{"formula": "CdSb2S4", "sg": "C2/m", "xc": "HSE06+D3(BJ)", "bulk modulus [GPa]": 36}
{"formula": "IrTiSi", "sg": "Pnma", "xc": "PBEsol", "bulk modulus [GPa]": 226}
{"formula": "Mg6In2N", "sg": "Fm-3m", "xc": "r²SCAN", "bulk modulus [GPa]": 55}
{"formula": "C4H12N2S2Zn", "sg": "C2/c", "xc": "r²SCAN+rVV10", "bulk modulus [GPa]": 12}
{"formula": "BiAlO2S", "sg": "P4mm", "xc": "PBEsol", "bulk modulus [GPa]": 116}
{"formula": "SnRa", "sg": "Cmcm", "xc": "r²SCAN", "bulk modulus [GPa]": 27}
{"formula": "Ga2Hf6C", "sg": "P4/mmm", "xc": "r²SCAN", "bulk modulus [GPa]": 136}
{"formula": "KGaC2O6", "sg": "R-3", "xc": "PBEsol", "bulk modulus [GPa]": 62}
{"formula": "Rb2SnAs2O6", "sg": "P-3m1", "xc": "r²SCAN+rVV10", "bulk modulus [GPa]": 65}
{"formula": "Tc2Ti4O", "sg": "Fd-3m", "xc": "r²SCAN", "bulk modulus [GPa]": 201}
{"formula": "NbNi4Cu", "sg": "F-43m", "xc": "r²SCAN", "bulk modulus [GPa]": 223}
{"formula": "Bi3Ag3GeS8", "sg": "R-3m", "xc": "r²SCAN", "bulk modulus [GPa]": 61}
{"formula": "AlNb2HfC2", "sg": "P6_3/mmc", "xc": "HSE06", "bulk modulus [GPa]": 207}
{"formula": "wurtzite magnesium telluride", "xc": "r²SCAN", "bulk modulus [GPa]": 37}
{"formula": "Sn5Se4S", "sg": "I4/mmm", "xc": "r²SCAN+rVV10", "bulk modulus [GPa]": 56}
{"formula": "RhZr2Ge", "sg": "Pmc2_1", "xc": "r²SCAN", "bulk modulus [GPa]": 146}
{"formula": "NbS (niobium monosulfide)", "sg": "Fm-3m", "xc": "PBEsol", "bulk modulus [GPa]": 180}
{"formula": "CuNi2Y2", "sg": "Immm", "xc": "PBEsol", "bulk modulus [GPa]": 104}
{"formula": "La2MgCa", "sg": "Fm-3m", "xc": "MACE-MPA-0 (machine-learned potential)", "bulk modulus [GPa]": 31}
{"formula": "dioptase (CuSiO3·H2O)", "xc": "MS2", "bulk modulus [GPa]": 97}
{"formula": "RuSr2Si", "sg": "R3m", "xc": "r²SCAN+rVV10", "bulk modulus [GPa]": 37}
{"formula": "Bi3CoSr8N3", "sg": "P4/mmm", "xc": "r²SCAN+rVV10", "bulk modulus [GPa]": 48}
{"formula": "GaPd2Ba", "sg": "Pmmn", "xc": "r²SCAN", "bulk modulus [GPa]": 56}
{"formula": "scheelite-type barium molybdate", "sg": "I4_1/a", "xc": "PBEsol, Reuss's bound at 300 K, on the crystal relaxed again in that", "bulk modulus [GPa]": 59, "measured": "bulk modulus 56 GPa (scheelite, high-pressure synchrotron powder X-ray diffraction)"}